As measured, CuGaS2 (I-42d) has a linear thermal expansion coefficient of 8.83 10⁻⁶/K (295 K, quoted from Yamamoto et al. 1979) and a heat capacity of 89.2 J/(mol K) (single crystal).
Q: What does r2SCAN give for chalcopyrite CuGaS2 in I-42d?
A: The average linear CTE at 300 K is 8.720 ×10⁻⁶ K⁻¹, the overall Grueneisen parameter (T = 300 K) is 1.130, the isobaric heat capacity at 300 K is 90.36 J/(mol K) and the entropy at 298.15 K is 117.56 J/(mol K).

Q: What does PBEsol+DMFT give for TiIn in P4/mmm (keeping the TiAl lattice)?
A: The γ is 4.686 mJ/(mol K²).

Q: What does r2SCAN give for HoMoB4 in Pbam?
A: The heat capacity at 50 K and constant volume is 10.8 J/(mol K), the heat capacity at 100 K and constant volume is 31.8 J/(mol K), the heat capacity at 200 K and constant volume is 69.6 J/(mol K), the heat capacity at 298 K and constant volume is 97.2 J/(mol K), the heat capacity at 600 K and constant volume is 132.0 J/(mol K) and the heat capacity at 1000 K and constant volume is 142.8 J/(mol K).

Q: What does r2SCAN give for Ti2Mo2C3 in C2/m?
A: The energy above the convex hull is 127 meV/atom, the atomisation energy per atom is 6.74 eV per atom, the density of states at the Fermi level is 0.45 per eV per atom, the bare electronic specific heat coefficient γ is 7.49 mJ/(mol K²) and the mass per unit volume is 6.70 g/cm^3.

Task: estimate the r2SCAN, harmonic result for CuGeAsS in R3m.
Answer: upper edge divided by lower edge of the lowest-frequency gap in the r2SCAN phonon spectrum (set to 1 without a gap) 1.2, phonon zero-point energy computed with the r2SCAN functional 35.6 meV/atom and r2SCAN vibrational entropy at 298 K 127.6 J/(mol K)

Task: estimate the r2SCAN+rVV10 result for PdTiSe2 in P21/c.
Answer: energy above the convex hull 128 meV/atom, atomisation energy per atom 4.56 eV per atom, density of states at the Fermi level 0.04 per eV per atom, bare electronic specific heat coefficient γ 0.40 mJ/(mol K²) and mass per unit volume 6.00 g/cm^3

Task: estimate the r2SCAN+rVV10 result for amorphous Si–B–N–H (15 at.% Si, 22 at.% B, 31 at.% N and 32 at.% H, density 1.967 g/cm³) (remark: a learned potential made the glass).
Answer: lattice vibrational entropy at 300 K 0.993 k_B per atom and zero-point energy 166 meV/atom

Task: estimate the r2SCAN+rVV10 result for amorphous Zn42Ge29W20Ga9 oxide (remark: a learned potential made the glass).
Answer: lattice vibrational entropy at 300 K 2.55 k_B per atom and zero-point energy 70.9 meV/atom

Task: estimate the r2SCAN result for ScTi5Rh6 in Cmmm.
Answer: energy above the convex hull 27 meV/atom, atomisation energy per atom 5.84 eV per atom, density of states at the Fermi level 0.65 per eV per atom, bare electronic specific heat coefficient γ 18.2 mJ/(mol K²) and mass per unit volume 8.24 g/cm^3

Q: What does r2SCAN+U give for LaTi(PO4)2 in C2?
A: The vibrational entropy at 50 K is 14 J/(mol K), the vibrational entropy at 100 K is 53 J/(mol K), the vibrational entropy at 200 K is 134 J/(mol K), the vibrational entropy at 298 K is 205 J/(mol K), the vibrational entropy at 600 K is 366 J/(mol K) and the vibrational entropy at 1000 K is 506 J/(mol K).

Q: What does r2SCAN+rVV10 give for BaSrLa2Se4 in P2/m?
A: The energy above the convex hull is 46 meV/atom, the atomisation energy per atom is 5.22 eV per atom, the density of states at the Fermi level is 0.44 per eV per atom, the bare electronic specific heat coefficient γ is 8.24 mJ/(mol K²) and the mass per unit volume is 5.62 g/cm^3.

Q: What does r2SCAN give for Zr2Mn12P7 in P-6?
A: The energy above the convex hull is 0.0 meV/atom, the atomisation energy per atom is 4.26 eV per atom, the density of states at the Fermi level is 0.36 per eV per atom, the bare electronic specific heat coefficient γ is 18.1 mJ/(mol K²) and the mass per unit volume is 6.40 g/cm^3.